We ran r2SCAN meta-GGA on CaGeN in P-3m1, No. 164 and found that its E_f is -0.76 eV/atom.
When L10 IrMn is calculated with r2SCAN meta-GGA, the E_f is -0.47 eV/atom.
When TiGeSe3 in P-1, No. 2 is calculated with r2SCAN+rVV10, the E_f is -0.81 eV/atom.
When RbScSe2O6 in P63mc, No. 186 is calculated with PBE+D3, the E_f is -1.79 eV/atom.
When Si3O4 in C2 is calculated with r2SCAN meta-GGA, the E_f is -2.55 eV/atom.
We ran r2SCAN meta-GGA on Cd2PbTe3 in P3m1, No. 156 and found that its E_f is -0.45 eV/atom.
We ran r2SCAN meta-GGA on Sc3MgN in Pm-3m and found that its E_f is -0.89 eV/atom.
When cubic BZO in Pm-3m, No. 221 is calculated with revTPSS, the E_f is -3.35 eV/atom. Measurements on BaZrO3 (Pm-3m) find a formation enthalpy of -1780 kJ/mol (298 K, Barin's thermochemical tables).
When Al2MgSe4 in P-42m, No. 111 is calculated with r2SCAN meta-GGA, the E_f is -1.15 eV/atom.
We ran r2SCAN+rVV10 on Sn3Tl2Te4 in C2/m, No. 12 and found that its E_f is -0.26 eV/atom.
We ran r2SCAN meta-GGA on a randomly mixed alloy of Pt3In0.75Zn0.25 in Pm-3m, No. 221 and found that its E_f is -0.41 eV/atom.
When MgCaLi2Br5Cl in P1, No. 1 is calculated with optB88-vdW, the E_f is -2.03 eV/atom.
When ZrZn5 in Cmmm is calculated with PET-MAD-S 1.6 (machine-learned potential), the E_f is -0.23 eV/atom.
When rocksalt vanadium monoxide in Fm-3m, No. 225 is calculated with optB88-vdW, the E_f is -1.96 eV/atom. Measurements on VO (Fm-3m) find a formation enthalpy of -432 kJ/mol (298 K).
We ran r2SCAN+rVV10 on TbPSe4 in P-1 and found that its E_f is -0.99 eV/atom.
We ran BEEF-vdW on ordered Hf0.6Ti0.4SSe in Cm, No. 8 and found that its E_f is -1.36 eV/atom.
When Sc6Fe2Te in Immm is calculated with r2SCAN meta-GGA, the E_f is -0.24 eV/atom.
We ran r2SCAN+U on Mn2K3Br2F5 in I4/mmm, No. 139 and found that its E_f is -2.65 eV/atom.
When Pu2H4Se in R-3m, No. 166 is calculated with r2SCAN meta-GGA, the E_f is -0.96 eV/atom.
We ran HSE06+D3 on half-Heusler BiPtLu in F-43m, No. 216 and found that its E_f is -1.19 eV/atom.
We ran DFT-LDA on CaCr2As2 in P-3m1 (remark: not the ground state; doubtful: it relaxed to a cell whose proportions differ from the given one's by over 8%) and found that its E_f is -0.35 eV/atom.
We ran DFT (PBEsol) on beryllium selenide in P42/mnm, No. 136 and found that its E_f is -0.74 eV/atom.
We ran r2SCAN meta-GGA on ordered CuSn0.5Si0.5As2 in I-4, No. 82 and found that its E_f is -0.04 eV/atom.
When Al4NiSc2Ge2 in I4/mmm, No. 139 is calculated with PET-OMat-S (machine-learned potential), the E_f is -0.57 eV/atom.